Simulation summary

When a H_i center in CaTe2 in Pa-3, cubic (in the growth environment that most promotes this defect) is calculated with r2SCAN+rVV10 with HSE06 band edges (remark: further charges may be stable), the defect formation enthalpy with the Fermi energy at midgap is 1.71 eV. When Zn5Mg2O7 in Imm2, orthorhombic (ordered, space group Imm2, 29% unlike pairs) is calculated with DFT-r2SCAN, the calculated E_g is 1.61 eV. When Ti3Si in P63/mmc, hexagonal is calculated with DFT-r2SCAN, the density of states at the Fermi energy is 0.82 per eV per atom. We ran DFT-r2SCAN on PbRbCsF6 in P312, trigonal and found that its hole effective mass in the ab plane is 26 mₑ and its hole effective mass along c is 13 mₑ. We ran optB86b-vdW on HfSi3CGe3 in R3m and found that its electronic DOS in a window of about ±0.2 eV centered on the Fermi energy is 0.113 states/eV per atom. We ran DFT-PBEsol on Cs2GeClBr5 in I4mm, tetragonal and found that its wavenumber of the lowest-lying optical phonon at the Brillouin zone centre (negative if imaginary) is 36.31 cm-1. When PbRuLa in P4/nmm, tetragonal (cell parameters taken from LaRuGe) is calculated with DFT-HSE06, the electronic DOS in a window of about ±0.2 eV centered on the Fermi energy is 0.754 states/eV per atom. When AlTaCo2 in P4/mmm, tetragonal is calculated with DFT-r2SCAN, the unscreened plasma energy of the conduction electrons is 4.08 eV, the minimum unscreened plasma energy over polarizations is 3.91 eV, the lowest-energy plasmon is 21.02 eV, the solar absorptivity of the opaque material is 51 %, the visible light transmittance of a 10 nm film is 22 % and the hyperbolic bandwidth is 0.00 eV. When Ba3IrC3N3 in P63/m, hexagonal is calculated with DFT-r2SCAN, the elastic shear modulus is 21.7 GPa, the elastic modulus is 57.7 GPa, the Poisson's ratio is 0.33, the ρ is 5.26 g/cm³, the incompressibility K is 55.2 GPa and the universal elastic anisotropy index is 0.94. When C2H6Cl5TaTe in Cmc21 is calculated with HSE06+D3, the mean atomic volume is 18.5 Å³ per atom. In experiments on C2H6Cl5TaTe (Cmc21), the volume is 17.25 Å³/atom (100 K, diffraction). When ScSeS in P-1, triclinic is calculated with derived from AMSET without the carriers' screening of phonons (r2SCAN's bands fitted to HSE06's, with spin-orbit coupling), and from the phonons' Boltzmann equation (r2SCAN), the figure of merit zT at 600 K and optimal electron doping, with κ_l scaled from its 300 K value is 0.65. When a Mo_i center in Y2MoO12Se3 in P-1, triclinic is calculated with r2SCAN with HSE06 band edges, the (+6/+3) transition level above the valence band is 0.76 eV, the (+6/+3) transition level below the conduction band is 3.42 eV, the (+3/+2) triple donor level above the valence band is 1.91 eV, the (+3/+2) triple donor level below the conduction band is 2.27 eV, the (+2/+1) double donor level above the valence band is 2.32 eV and the (+2/+1) double donor level below the conduction band is 1.86 eV.